Simulation summary

Formula  Symmetry  System  experiment  Functional  Volume [Å³/atom]
InGaAl2N4  R-3m  -  -  r²SCAN  9.6
CaMgZn2Al2  P-3m1, no. 164  -  -  SevenNet-0 (machine-learned potential)  20.1
NaLiH2S2  Pm  -  -  PBEsol  16.6
AgCdHgBSe4  I-4, no. 82  ε_[100] = +1%, uniaxial  -  HSE06  24.1
Y2Ni3IrGa4  P-4m2, no. 115  -  -  r²SCAN  16.4
vacancy-ordered double perovskite cesium zirconium bromide  -  -  -  PBEsol  35.0
chalcopyrite ZnSnP2  I-42d  at 2 GPa  -  PBEsol  21.7
Sr2Pd4Ge3As  P-4m2, no. 115  -  -  r²SCAN  19.9
CdInGaSe2Te2  C2, no. 5  pressure: 2 GPa  -  HSEsol  28.6
Mg3Pd2Al  Fd-3m, no. 227  -  -  r²SCAN  17.3
Ni14RhCu  Amm2, no. 38  -  -  r²SCAN  10.9
Ta3Ir5  Amm2, no. 38  pressure: 6 GPa  -  OFR2  15.0
Ta2WCr  P4/mmm, no. 123  -  -  r²SCAN  15.9
SrGa2P2  R-3m, no. 166  -  -  optB88-vdW  22.8
Cr3Co  Pm-3n, no. 223  -  -  MEAM (force field)  12.2
Zr7Mo  I4/mmm  -  -  r²SCAN  21.9
PdZn4  Immm, no. 71  -  -  r²SCAN  14.1
TbRe2SiC  Cmcm, no. 63  -  -  r²SCAN  15.5
RaMnSeO6  P312, no. 149  pressure: 6 GPa  -  r²SCAN  13.5
Na4HgI4  I4/m, no. 87  -  -  r2SCAN+rVV10  35.9
Ni2RhGa  I-4m2, no. 119  -  -  r²SCAN  12.2
Mo2Mn3Co  R-3m  -  -  r²SCAN  12.9
SrSnF4  P4/nmm, no. 129  -  -  r2SCAN+rVV10  15.3
Ca3Y3Bi2Te4  P-3m1, no. 164  -  -  rev-vdW-DF2  31.0
Nb6FeRu5  C2/m, no. 12  -  -  r²SCAN  15.6
Be6P3N  P-1, no. 2  -  -  r²SCAN  11.2
Sr2Sb2Se5  Ima2, no. 46  -  -  r2SCAN+rVV10  31.1
MoCrAs4  Cm, no. 8  -  -  r²SCAN  16.8
Lu2Co2I  P63/mmc  -  -  r²SCAN  22.3
C9H6AuClN3PS3  P-1  at 4 GPa  C9H6AuClN3PS3 (P-1) at ambient pressure: volume 14.09 Å³/atom (100 K, diffraction)  r2SCAN+D3(BJ)  11.6
C10H4Cl2N2S  P-1, no. 2  pressure: 1.5 GPa  C10H4Cl2N2S (P-1) at ambient pressure: volume 13.25 Å³/atom (299 K, diffraction)  HSE06+D3  11.8
Hf(O1−xSex)2 (x = 0.021)  P21/c, no. 14  random substitutional alloy  -  r²SCAN  11.6